First-principles data

Q: What does DFT (r2SCAN) give for Pb4CdSe2Te3 [I4mm]?
A: The me* is 0.17 m_0.

Task: estimate the DFT (r2SCAN) result for Cs2Al2As2O7(110) surface [Imm2] (top layer half a plane of CsO2, then As, from the bulk band edges).
Answer: surface EA 1.9 eV

Measurements on Y2O3 (Ia-3) find a volume of 14.91 Å³/atom (diffraction).
Q: What does DFT (r2SCAN) give for Y2O3 [P42/mcm]?
A: The mean atomic volume is 16 Å3/atom.

Task: estimate the hybrid DFT (HSE06) result for TmP [Fm-3m].
Answer: undoped Seebeck coefficient at 300 K -6 μV/K, undoped Seebeck coefficient at 600 K -11 μV/K and undoped Seebeck coefficient at 900 K -15 μV/K

Q: What does r2SCAN+rVV10 give for BaGa2Te2S2 [Cccm] (at 300 K)?
A: The 50% thermal conductivity accumulation frequency is 37 cm^-1 and the 90% thermal conductivity accumulation frequency is 124 cm^-1.

Q: What does HSE06+BSE give for ordered Al0.625Ga0.375N [C222]?
A: The spectral reflectance at 589 nm is 16.79 % and the real refractive index (589 nm) is 2.388.

Q: What does DFT (r2SCAN) give for MnInHfS3 [Cmcm]?
A: The magnetic moment is 0.0 μB/atom.

Q: What does DFT (r2SCAN) give for TlInF3 [I4/mmm]?
A: The theoretical minimum vertical gap between the valence and conduction bands is 3.78 eV and the theoretical Eg (with SOC) is 3.01 eV.

Task: estimate the hybrid DFT (HSE06) result for SiSe2 (silicon(IV) selenide) [P21/c].
Answer: theoretical monolayer band gap 3.30 eV

Task: estimate the DFT (r2SCAN) result for Sc5Ni4Si6 [Immm].
Answer: mean imaginary dielectric constant ε₂ due to interband transitions at wavelengths of 800 to 2500 nm 27

Task: estimate the DFT (r2SCAN) result for YScO2(O2) [Imma].
Answer: mean atomic volume 12 Å3/atom

Task: estimate the r2SCAN+rVV10 result for P63/mmc Zr(10-10) on C2/m Ni3Sn4(100).
Answer: shortest nearest-neighbor distance across the interface 2.49 angstrom

Task: estimate the r2SCAN+rVV10 result for Cs3Na2NpCl9 [P-3m1].
Answer: conduction-band effective mass parallel to the ab plane 7.4 m_0

Task: estimate the r2SCAN with spin–orbit coupling result for Y2AgP2O [C2/m] (remark: The undoped crystal's own electrons and holes change the coefficient by 10 μV/K or more up to 10¹⁹ per cm³ at 300 K, up to 10²⁰ at 600 K and up to 10²⁰ at 900 K, and the second set's often at heavier doping and lower temperature too. Those values, of which some even have their sign reversed, hang on the gap, and on giving electrons and holes the same relaxation time. r2SCAN usually makes a gap too narrow. HSE06 gives these bands a gap of 0.35 eV).
Answer: intrinsic σ/τ at 300 K 0.31 ×10¹⁸ per Ω m s, intrinsic σ/τ at 600 K 2.4 ×10¹⁸ per Ω m s and intrinsic σ/τ at 900 K 5.7 ×10¹⁸ per Ω m s

Q: What does SOGGA give for ZrTaNbSb [I4/mmm]?
A: The mean atomic volume is 19 Å3/atom.

Q: What does DFT (r2SCAN) give for Pd2In [Pnma]?
A: The electron–phonon coupling constant λ is 0.27, the Σλ_ν/λ for the three lowest phonon branches (ν = 1–3) is 19 %, the superconducting Tc is 0.00 K, the superconducting Tc from anisotropic theory is 0.00 K, the phonon-enhanced Sommerfeld coefficient is 3.6 mJ/(K² mol of formula units) and the N_↑(EF) + N_↓(EF) is 0.41 per eV per atom.